Simulation summary

Compound  Space group  Case  Theory  Remark  Result  measured
PdBaNaF6  C2  -  r2SCAN  -  distance between the nearest palladium and fluorine atoms 1.96 Å; distance between the nearest sodium and fluorine atoms 2.23 Å; distance between the nearest barium and fluorine atoms 2.56 Å  -
TiLi2Cs2O4  P-1  300 K  r2SCAN  -  median MFP of heat-carrying phonons 15 nm; median group velocity v_g of the heat carriers 2.0 km/s; median relaxation time τ of the heat carriers 7.1 ps  -
lithium hydrazinium fluoroberyllate  Pna2_1  -  r2SCAN  -  magnitude of the Be quadrupole coupling constant 0.168 MHz; highest nuclear quadrupole resonance frequency of beryllium 0.095 MHz  -
lead zirconate  P2_1/c  -  r2SCAN  without LO-TO splitting  highest-frequency Γ mode without LO–TO splitting 703 cm⁻¹  -
MoWTa2C4  Pmm2  -  LDA  doubtful: it includes the strain energy of another functional's geometry  E_form -0.26 eV atom⁻¹  -
C8H11FN6O7  Cc  -  r2SCAN+rVV10  -  n-type DOS effective mass 17 m₀; 300 K effective density of conduction-band states N_C 1.7e+21 per cm³; energy separation to the next conduction band 0.00 eV; hole eff. mass 20 m₀; effective hole mass for density of states calculations 15 m₀; valence band effective density of states N_v at 300 K 1.5e+21 per cm³  -
Ta3Al4  I4/mmm  -  r2SCAN  -  ρ 9.186 g/cm^3; average nearest-neighbor distance 2.760 Å; a 3.306 Å; lattice parameter c 21.53 Å; mean Ta-site bond distance (CN = 14) 2.979 Å  -
CaNi2GeSi  I4mm  -  r2SCAN  -  modulus of rigidity (G) 54.4 GPa; Young modulus 139 GPa; ν 0.28; ρ 5.45 g/cm^3; bulk modulus (K) 104 GPa; A^U 0.29  -
Sn2Zn2Sb3P  C2  Ag(i)  r2SCAN+rVV10  may include the filling of a band  Ag binding energy (one added atom) -1.55 eV  -
AlAgGe2O6  C2/c  -  HSE06  -  ion-clamped dielectric constant 2.93; refractive index 1.71; birefringence δ 0.049; normal-incidence reflectivity from ε_∞ 0.069; electronic polarizability 12.9 Å³ per formula unit  -
CuHfGe  I4/mmm  -  PBEsol with spin–orbit coupling  -  phonon cutoff energy 32 meV  -
In2Pd6B  P4/mmm  -  r2SCAN  -  magnitude of the B quadrupole coupling constant 0.273 MHz; highest nuclear quadrupole resonance frequency of boron 0.136 MHz  -
BaF2(111) (Fm-3m) on top of AlP(110) (F-43m)  -  -  r2SCAN+rVV10 with HSE06 band edges  -  band offset VBM(BaF2) − VBM(AlP) -5.47 eV; band offset CBM(BaF2) − CBM(AlP) 1.10 eV  -
NiPtSi2  P21/m  -  r2SCAN  metallic, and in good metals electrons carry most of the heat  electronic contribution to the thermal conductivity at 300 K (Wiedemann–Franz law) 34 W/m-K; Pugh ratio (K/G) 2.18; longitudinal sound velocity v_L 5.64 km/s; sound velocity v_T (shear mode) 3.01 km/s; average acoustic velocity 3.36 km/s; θ_D 420 K; glass limit of κ_lat 1.1 W/m-K  -
AgLiBa2P2  C2/m  -  SCAN0  doubtful: it includes the strain energy of another functional's geometry  mixing energy relative to BaAgP and BaLiP in the P63/mmc structure -1.893 meV atom⁻¹  -
RuH  Fm-3m  (110) surface, 7.0 Å film  OFR2  -  work function φ 4.30 eV  -
BiVO4  C2/c  -  r2SCAN  -  distance between the nearest vanadium and oxygen atoms 1.65 Å; distance between the nearest bismuth and oxygen atoms 2.21 Å  -
Hf3V2Ga6  Pmmn  (100) surface  r2SCAN  -  surface formation energy 1.88 J/m²  -
thortveitite-type zinc pyrophosphate  -  Zn(i)  r2SCAN with HSE06 band edges  further charges may be stable  no-phonon line energy for hole trapping by the defect in charge state 0 4.05 eV; reorganization energy for hole capture by the q = 0 defect 1.49 eV; average phonon energy for hole capture in charge state 0 57 meV; lower-bound Huang-Rhys factor for capture of a hole by the defect with charge 0 26.1; classical hole capture barrier (q = 0) 1.09 eV; emission maximum assuming radiative hole capture by a center of charge 0 2.55 eV  -
RuRa2F8  C2/m  -  r2SCAN  -  distance between the nearest ruthenium and fluorine atoms 1.87 Å; distance between the nearest radium and fluorine atoms 2.64 Å  -
AlCu  Pm  -  PBEsol  -  ρ(300 K) 9.1 uOhm cm  AlCu (body-centered orthorhombic): resistivity 11.4 μΩ cm
Y3CrN5  P4/nmm  no spin  r2SCAN  -  ρ 4.97 g/cm^3; cohesive energy E_c 5.80 eV atom⁻¹  -
sodium antimony disulfide  C2/m  +3% isotropic strain within the (001) plane  LDA  -  computed E_gap 0.38 eV  unstrained NaSbS2 (monoclinic, C2/c): band gap 1.73 eV (powder, 300 K, UV-Vis diffuse reflectance)
bilayer with MgBr2 on top of MoTeSe  -  -  r2SCAN+rVV10  -  interlayer binding energy 12.1 meV/Å^2; interlayer distance d 3.55 Å; interfacial dipole -0.108 eV  -
La3WO9B  P6_3  -  r2SCAN  -  Froehlich coupling parameter of the electron polaron 6.32; ⟨ħω_LO⟩ 59 meV  -
AlZn5Rh6  Cmmm  -  r2SCAN  -  elastic modulus c44 115 GPa; elastic modulus c55 115 GPa; elastic modulus c66 64.7 GPa  -
GaZnAsS  R3m  -  PBEsol  -  V/N 21.0 Å^3/atom  -
U2Y3O10(111) surface  C2/m  -  r2SCAN  -  surface formation energy 0.80 J/m²  -
CuCdCr4O8  I-4m2  -  r2SCAN+U shifted to the HSE06 gap  -  computed offset of the absorption onset above the band gap 0.08 eV; E_onset (direct absorption, α = 10/μm) 2.34 eV; linear absorption coefficient (direct transitions, 589 nm) 0.00 per μm; photovoltaic efficiency limit of a 0.5 μm film from direct optical transitions 15.7 %  -
iron indium sulfide  I-42m  neutral V(Fe), supercell of 35 atoms  r2SCAN  -  average outward displacement of the defect's nearest neighbors -0.004 Å; largest displacement of a host atom 0.125 Å  -
GdBaLiS3  Cmcm  -  r2SCAN  -  electron effective mass along a 0.36 m₀; electron effective mass along b 0.61 m₀; electron effective mass along c 0.85 m₀  -
PtRuW2  Pmmm  -  MACE-MPA-0 (machine-learned potential)  -  E_form -0.12 eV atom⁻¹  -